{"compound": "RuRh2In intermetallic", "space_group": "Fm-3m", "method": "MACE-MPA-0 (machine-learned potential)", "remark": "without LO-TO splitting", "top optical phonon [cm-1]": 172}
{"compound": "palladium selenide (PdSe2)", "space_group": "P21/c", "system": "biaxial ε_∥ = +1%, (001) plane", "method": "rVV10", "remark": "without LO-TO splitting", "top optical phonon [cm-1]": 230, "measured": "unstrained PdSe2 (orthorhombic puckered pentagonal layered, Pbca): highest zone-centre phonon 271.5 cm⁻¹ (300 K, Raman)"}
{"compound": "antiperovskite Co4N", "system": "biaxial ε_∥ = +1.6%, (001) plane", "method": "DFT (PBEsol)", "remark": "without LO-TO splitting", "top optical phonon [cm-1]": 710}
{"compound": "Zn4Mg2Se3Te3", "space_group": "P3m1", "method": "PET-OMAD-S (machine-learned potential)", "remark": "without LO-TO splitting", "top optical phonon [cm-1]": 309}
{"compound": "ordered Mg0.2Zn0.8Se", "space_group": "I-4m2", "method": "PET-MAD-S 1.6 (machine-learned potential)", "remark": "without LO-TO splitting", "top optical phonon [cm-1]": 338}
{"compound": "zinc titanium oxide (ZnTiO3)", "space_group": "R-3c", "method": "r2SCAN meta-GGA", "remark": "has imaginary modes; without LO-TO splitting", "top optical phonon [cm-1]": 768}
{"compound": "Ti3Mn intermetallic", "space_group": "Immm", "system": "at p = 4.5 GPa", "method": "HSE06 hybrid DFT", "remark": "without LO-TO splitting", "top optical phonon [cm-1]": 313}
{"compound": "FeGeF6", "space_group": "P-1", "method": "r2SCAN+U", "remark": "without LO-TO splitting", "top optical phonon [cm-1]": 651}
{"compound": "nickel rhenium oxide (NiRe2O8)", "space_group": "P-3m1", "system": "(0001) in-plane biaxial strain of +3%, no out-of-plane cell relaxation", "method": "rVV10", "remark": "without LO-TO splitting", "top optical phonon [cm-1]": 960}
{"compound": "MgIrNiGa intermetallic", "space_group": "F-43m", "method": "vdW-DF-C09", "remark": "without LO-TO splitting", "top optical phonon [cm-1]": 340}
{"compound": "ZrGeO4", "space_group": "I41/a", "system": "+1.6% biaxial strain in the (100) plane", "method": "r2SCAN meta-GGA", "remark": "without LO-TO splitting", "top optical phonon [cm-1]": 781, "measured": "unstrained ZrGeO4 (I41/a): highest zone-centre phonon 802 cm⁻¹ (powder, Raman spectroscopy)"}
{"compound": "CaIrGaMg", "space_group": "R3m", "method": "PET-OMAD-S (machine-learned potential)", "remark": "without LO-TO splitting", "top optical phonon [cm-1]": 352}
{"compound": "strontium ruthenium silicide (SrRu2Si2)", "space_group": "I4/mmm", "method": "HSE06 hybrid DFT", "remark": "without LO-TO splitting", "top optical phonon [cm-1]": 408}
{"compound": "NbMo", "space_group": "Pm-3m", "method": "optB88-vdW", "remark": "without LO-TO splitting", "top optical phonon [cm-1]": 245}
{"compound": "PdGa5 intermetallic", "space_group": "I4/mcm", "method": "r2SCAN meta-GGA", "remark": "without LO-TO splitting", "top optical phonon [cm-1]": 264}
{"compound": "ruthenium boride (Ru7B3)", "space_group": "P63mc", "method": "r2SCAN meta-GGA", "remark": "without LO-TO splitting", "top optical phonon [cm-1]": 650}
{"compound": "CuKCs4O2Se", "space_group": "P4/mmm", "method": "MACE-MPA-0+D3(BJ) (machine-learned potential)", "remark": "without LO-TO splitting", "top optical phonon [cm-1]": 621}
{"compound": "CaMgAu4In2 intermetallic", "space_group": "R-3m", "method": "PET-OMat-S (machine-learned potential)", "remark": "without LO-TO splitting", "top optical phonon [cm-1]": 231}
{"compound": "Cu2YLaO2Te2", "space_group": "P4mm", "method": "r2SCAN meta-GGA", "remark": "without LO-TO splitting", "top optical phonon [cm-1]": 443}
{"compound": "VNi2Si2", "space_group": "I4/mmm", "system": "on the lattice of TaNi2Si2", "method": "r2SCAN meta-GGA", "remark": "without LO-TO splitting", "top optical phonon [cm-1]": 567}
{"compound": "HfZrS2Se2", "space_group": "Cm", "system": "+1% uniaxial strain along [010]", "method": "r2SCAN+D3(BJ)", "remark": "without LO-TO splitting", "top optical phonon [cm-1]": 307}
{"compound": "strontium lead fluoride (SrPbF6)", "space_group": "P312", "method": "r2SCAN meta-GGA", "remark": "without LO-TO splitting", "top optical phonon [cm-1]": 537}
{"compound": "lithium uranium oxide (Li6UO6)", "space_group": "R-3m", "system": "(0001) in-plane biaxial strain of +3%, no out-of-plane cell relaxation", "method": "r2SCAN+D4", "remark": "without LO-TO splitting", "top optical phonon [cm-1]": 696}
{"compound": "ordered RbCl0.25Br0.75", "space_group": "Pm-3m", "system": "+1.2% strain applied along the [110] axis", "method": "r2SCAN meta-GGA", "remark": "without LO-TO splitting", "top optical phonon [cm-1]": 100}
{"compound": "K5H3F2", "space_group": "C2/m", "method": "DFT (PBEsol)", "remark": "without LO-TO splitting", "top optical phonon [cm-1]": 747}
{"compound": "Ga3NSb2", "space_group": "I-4m2", "method": "PET-OMAD-S (machine-learned potential)", "remark": "without LO-TO splitting", "top optical phonon [cm-1]": 382}
{"compound": "SrLaAuS3", "space_group": "Cmcm", "method": "MACE-MPA-0 (machine-learned potential)", "remark": "without LO-TO splitting", "top optical phonon [cm-1]": 262}
{"compound": "CrSr2SbO6", "space_group": "C2/m", "method": "r2SCAN+U", "remark": "without LO-TO splitting", "top optical phonon [cm-1]": 794}
{"compound": "lithium rhodium telluride (LiRhTe2)", "space_group": "P-3m1", "method": "DFT (PBEsol)", "remark": "without LO-TO splitting", "top optical phonon [cm-1]": 321}
{"compound": "Mn3Al intermetallic", "space_group": "Fm-3m", "method": "SevenNet-l3i5 (machine-learned potential)", "remark": "not the ground state; without LO-TO splitting", "top optical phonon [cm-1]": 336}
{"compound": "Ti4Ru intermetallic", "space_group": "I4/m", "method": "r2SCAN meta-GGA", "remark": "without LO-TO splitting", "top optical phonon [cm-1]": 293}
{"compound": "MgPb4S3Se2", "space_group": "I4mm", "method": "r2SCAN meta-GGA", "remark": "without LO-TO splitting", "top optical phonon [cm-1]": 286}